{"compound": "SbSiTe₃", "space_group": "R-3", "system": "temp. 300 K", "measured": "thermal conductivity = 1 W/(m K) (polycrystal, 310 K, less the electrons' part)", "method": "r2SCAN+rVV10", "lattice heat conductivity [W m⁻¹ K⁻¹]": 2.0, "κ_L (isotopically pure) [W m⁻¹ K⁻¹]": 2.0, "κ_ph with boundary scattering for 100 nm grains [W m⁻¹ K⁻¹]": 1.4, "lattice thermal diffusivity (D_lat) [mm²/s]": 1.7, "isochoric volumetric heat capacity [MJ/(m³ K)]": 1.21, "mode-heat-capacity-weighted average anharmonic linewidth as a percentage of frequency": 1.6}
{"compound": "Sn₃Ge₄Si₅", "space_group": "P1", "system": "neutral vacant germanium site (VGe) (site 4 of 4), 24-atom host supercell, chemical potentials taken from the elemental phases", "method": "PBEsol", "E_form [eV]": 1.46}
{"compound": "NiMo₂O₆", "space_group": "Pbcn", "method": "r2SCAN+U", "atomic volume [A^3/atom]": 10.9}
{"compound": "Sr₆AgN", "space_group": "C2/m", "method": "r2SCAN+rVV10", "net spin moment [μB per atom]": 0.08}
{"compound": "YCuS₂", "space_group": "P3m1", "method": "MS1", "remark": "doubtful: it includes the strain energy of another functional's geometry", "formation enthalpy [eV atom⁻¹]": -1.45}
{"compound": "ScHf₈Sn₃B₁₂", "space_group": "P-3m1", "method": "r2SCAN", "D_calc [g cm⁻³]": 10.33, "energy relative to competing phases [meV per atom]": 42, "cohesive energy per atom [eV atom⁻¹]": 6.70, "D(E_F) [per eV per atom]": 0.20}
{"compound": "Cd₃SSeTe", "space_group": "Cc", "system": "bismuth-for-tellurium substitution (BiTe), 1-in-6 replacement", "method": "PBEsol", "remark": "doubtful", "total magnetic moment per cell [μB]": 0.280, "largest local spin magnetic moment μ_spin [μB]": 0.070}
{"compound": "PrRu4As12", "space_group": "Im-3", "method": "r2SCAN", "asymmetry parameter of the electric field gradient at As": 0.46, "magnitude of the As quadrupole coupling constant [MHz]": 106, "highest-frequency As NQR line [MHz]": 55.0}